With DFT (r2SCAN), we obtain for Zr$_{4}$ZnC$_{2}$Sb (P$\bar{6}$m2) a permittivity at 633 nm (ε1) of -6.6 and a permittivity at 633 nm (ε2) of 14.
With r²SCAN+U, we obtain for Co$_{2}$F$_{5}$ (Cc) an energy above hull of 65 meV/atom and a density of 4.33 g/cm³.
Calculations on C$_{9}$H$_{10}$ClNO$_{5}$S (P$\bar{1}$) with r²SCAN+rVV10 yield a hole mass (at 9° from [110]) of 4.8 m_e and a hole mass (at 26° from [1−10]) of 6.3 m_e.
Calculations on In2PAs (Pm) (+1.5% biaxial strain in the (100) plane) with PET-OMAD-S (machine-learned potential) yield an energy relative to the unstrained cell of 4.005 meV/atom and a mean in-plane stress, positive in tension of 1.566 GPa.
Calculations on NiAgCu2Al6 (P3m1) with DFT (LDA) yield a volume of 14.5 Å³ per atom.
Calculations on L10 MnIr with DFT (r2SCAN) yield a volume of 13.6 Å³ per atom. As measured, MnIr (P4/mmm) has a volume of 13.53 Å³/atom (diffraction).
With hybrid DFT (HSE06), we obtain for a Sr vacancy in SrSnS$_{3}$ (Pnma) a transition level above valence band (0/-2) of 0.99 eV and a transition level below conduction band (0/-2) of 0.62 eV.
Calculations on a Sr vacancy in Sr$_{2}$(CN$_{2}$)Cl$_{2}$ (C2/m) (growth conditions giving the lowest defect formation energy) with r²SCAN with HSE06 band edges yield a formation energy with Fermi level in mid gap of 3.71 eV.
With DFT-PBEsol, we obtain for AlGa$_{2}$P$_{2}$Sb (Cm) a mean electron mass of 0.24 electron masses.
Calculations on La$_{3}$Nb$_{2}$N$_{6}$ (I4/mmm) with DFT (r2SCAN) yield an electrons per atom (filled shells, N 2p) of 4.0 and a band centre from the Fermi level (filled shells, N 2p) of -3.94 eV.
With DFT (r2SCAN), we obtain for KLaSn$_{2}$Te$_{2}$O$_{12}$ (P312) a volume of 15.1 Å³ per atom.
With DFT (r2SCAN), we obtain for Eu$_{2}$H$_{3}$I (P$\bar{3}$m1) an electron density of states mass of 1.6 m_e, an effective density of conduction states at 300 K of 4.9e+19 per cm³, a distance to the next conduction band of its spin of 0.00 eV, a distance to the conduction bottom of the other spin of 0.60 eV, a hole mass of 0.24 m_e and a hole density of states mass of 0.27 m_e.
Calculations on Zr$_{2}$TaMn (P4mm) with DFT (r2SCAN) yield a field gradient Vzz (Ta) of 11.6 ×10²¹ V/m², a field gradient's asymmetry (Ta) of 0.00, a quadrupole coupling size (Ta) of 889 MHz, a highest NQR line (Ta) of 190 MHz and a field gradient Vzz (Mn) of 0.01 ×10²¹ V/m².
With hybrid DFT (HSE06), we obtain for substitutional S on the P site (next to 2 Ga and 2 In) in In$_{3}$Ga$_{5}$P$_{2}$Sb$_{6}$ (Pmm2) (1/4 substitution) (remark: doubtful: it includes the strain energy of another functional's geometry) a substitution energy of 0.07 eV.
With DFT (r2SCAN), we obtain for Mn$_{4}$NiBi$_{3}$ (P2/m) a net moment of 1.96 μB per atom.
With DFT (r2SCAN), we obtain for a (001) slab of La$_{2}$GeSi (P2$_{1}$/m) an adsorption energy of whole N2 in r2SCAN of -1.04 eV.
With r²SCAN+rVV10, we obtain for In2Se3-tet on PtSeTe a binding energy of 13.22 meV/Å², a spacing of 3.635 Å and an interface dipole of 0.018 eV.
Calculations on CrNi$_{5}$Pt$_{6}$ (Immm) with DFT (r2SCAN) yield a calculated band gap of 0.00 eV.
Calculations on a randomly substituted solid solution of LaV$_{0.5}$Rh$_{0.5}$O$_{3}$ (P2$_{1}$/c) with r²SCAN+U yield a mean nearest neighbour distances (V–O) of 2.01 Å and a mean nearest neighbour distances (Rh–O) of 2.06 Å.
With MACE-MPA-0 (machine-learned potential), we obtain for RuIr (Pmma) a volume of 14.1 Å³ per atom.
Calculations on magnesium metaborate (MgB$_{2}$O$_{4}$) (C2/c) with DFT (r2SCAN) yield an energy of formation of -2.73 eV per atom.
With DFT (r2SCAN), we obtain for SrCeN$_{2}$ (R$\bar{3}$m) a rms displacement along one axis at 298 K (Sr) of 0.081 Å, a rms displacement along one axis at 298 K (Ce) of 0.065 Å and a rms displacement along one axis at 298 K (N) of 0.093 Å.
With DFT (r2SCAN), we obtain for Ba$_{3}$SrSb$_{2}$O$_{9}$ (P$\bar{1}$) a calculated band gap of 4.14 eV.
Calculations on Hf$_{2}$V$_{2}$CN$_{3}$ (Pmm2) with hybrid DFT (HSE06) yield a density of states within about 0.2 eV of the Fermi level of 0.124 states/eV per atom, a spin polarisation near the Fermi level of -9.88 % and a largest spin moment on one atom of 1.774 μB.
Calculations on SrYZn$_{2}$Ga$_{2}$ (P$\bar{3}$m1) with SevenNet-l3i5 (machine-learned potential) yield an elastic constant C44 of 18.87 GPa, a Poisson's ratio (Hill average) of 0.309, a longitudinal speed of sound in a polycrystal of 3.793 km/s, a transverse speed of sound in a polycrystal of 1.994 km/s and an elastic Debye temperature of 234.0 K.
With DFT-PBEsol, we obtain for GaAl3BP5 (R3m) (-2% biaxial strain in the (0001) plane) a lowest optical phonon at the zone centre (negative if imaginary) of 63.55 cm⁻¹.
Calculations on SrCaBi$_{4}$ (Pm) with r²SCAN+rVV10 yield an electrons per atom (filled shells, Bi 6s) of 1.9, a band centre from the Fermi level (filled shells, Bi 6s) of -10.83 eV, an electrons per atom (filled shells, Bi 6p) of 3.7 and a band centre from the Fermi level (filled shells, Bi 6p) of -2.42 eV.
With DFT (r2SCAN), we obtain for Pd6AuTe (Fm-3m) a nearest neighbours (Pd–Au) of 2.83 Å and a nearest neighbours (Pd–Te) of 2.83 Å.
Calculations on Sr$_{5}$Tl$_{3}$ (I4/mcm) with DFT (r2SCAN) yield an electrons per atom (filled shells, Tl 6s) of 1.7, a band centre from the Fermi level (filled shells, Tl 6s) of -6.33 eV, an electrons per atom (filled shells, Tl 6p) of 3.2 and a band centre from the Fermi level (filled shells, Tl 6p) of -0.96 eV.
With WC, we obtain for NbMo$_{3}$ (Fm$\bar{3}$m) a lowest optical phonon at the zone centre (negative if imaginary) of 216.0 cm⁻¹.
With DFT (r2SCAN), we obtain for ScGa (Cmcm) a mean spins with what they induce (Sc) of 0.18 μB.
Calculations on BaCa$_{2}$Au$_{6}$ (Immm) with DFT (r2SCAN) yield a plasma frequency of 3.97 eV, a rms Fermi velocity of 7.63 ×10⁵ m/s, a resistivity times mean free path of 24.6 ×10⁻¹⁶ Ω m², a lowest plasma frequency of 3.80 eV, a highest plasma frequency of 4.08 eV and a resistivity times mean free path along best axis of 23.6 ×10⁻¹⁶ Ω m².